When Bi2AuY (P4/nmm) is calculated with PBEsol, the unit-cell edge length a is 4.622 angstrom, the cell length c is 9.446 angstrom, the calculated density is 11.58 g/cm3, the avg. NN distance rNN is 3.094 angstrom and the minimum nearest-neighbour distance is 2.977 angstrom.
We ran r2SCAN on infinite-layer NiLaO2 (+1.6% axial strain in the [001] direction) and found that its unit-cell edge length a is 3.935 angstrom, its cell length c is 3.429 angstrom, its calculated density is 7.182 g/cm3, its avg. NN distance rNN is 2.128 angstrom, its minimum first-shell coordination distance d_min of O is 1.967 angstrom and its longest center-to-vertex distance in the O coordination polyhedron is 1.967 angstrom. Experiment gives unstrained NiLaO2 (infinite-layer tetragonal, P4/mmm) a = 3.958, c = 3.363 Å (300 K, powder XRD).
When Re incorporated on the Mg sublattice in Al2MgO4 (Cmcm) (sublattice concentration 1/6) is calculated with r2SCAN, the unit-cell edge length a is 2.792 angstrom, the length of lattice vector b is 9.242 angstrom, the cell length c is 9.425 angstrom and the relative change in volume per atom is 1.938 %.
We ran LAK on B2 RhSc (Pm-3m) and found that its unit-cell edge length a is 3.255 angstrom. Experiment gives it a = 3.206 Å (CsCl type).